Values from experiment

formula, source, unit cell volume [Å³]
"PdPbO2 (Imma, Z = 4, diffraction)", experimental, 240.8
"EuTiAgO4 (Pbcm, Z = 4, diffraction)", experimental, 357.9
"KI (Fm-3m, Z = 4, 298 K)", experimental, 353.4
"ThTe (CsCl type, Pm-3m, Z = 1, X-ray diffraction)", experimental, 56.18
"CsMnI3 (P63/mmc, Z = 2, single crystal, X-ray diffraction)", experimental, 402.7
"Ba4CeMn3O12 (R-3m, hexagonal axes, 60 atoms per cell, diffraction)", experimental, 832.8
"Nb (bcc, Im-3m, 2 atoms per cell)", experimental, 35.81
"Sn2Mn (CuAl2 type (C16), I4/mcm, Z = 4)", experimental, 240.1
"Ho2O3 (D5_3 (bixbyite type), Ia-3, 80 atoms per cell)", experimental, 1184
"CsBi3S5 (Pnma, Z = 4, diffraction)", experimental, 1037
"NiP3 (Im-3, Z = 8)", experimental, 478
"La2Ni5C3 (P4/mbm, 20 atoms per cell, diffraction)", experimental, 279.6
"UTcC2 (Pnma, 16 atoms per cell)", experimental, 189.5
"CaS (cF8, Fm-3m, 8 atoms per cell)", experimental, 183.3
"K2H4Pt (P42/mnm, 14 atoms per cell, diffraction)", experimental, 251.9
"Rb2ZrF6 (P-3m1, 9 atoms per cell, diffraction)", experimental, 158.4
"Cs2V2H2O7 (Pbcm, 52 atoms per cell, diffraction)", experimental, 937.5
"Te2SO7 (Pmn21, 20 atoms per cell, diffraction)", experimental, 286.7
"YbRh2 (Fd-3m, 24 atoms per cell, diffraction)", experimental, 410.5
"VO2 (rutile type, P42/mnm, Z = 2)", experimental, 59.42
"Zn4B6O13 (I-43m, Z = 2, 240 K, diffraction)", experimental, 417.6
"YNi2Al3 (HoNi2.6Ga2.4 type, P6/mmm, Z = 3)", experimental, 286.8
"Ba2YCu3O7 (Pmmm, 13 atoms per cell, diffraction)", experimental, 172.8
"Ba2CoB6O12 (R-3, hexagonal axes, Z = 3, diffraction)", experimental, 725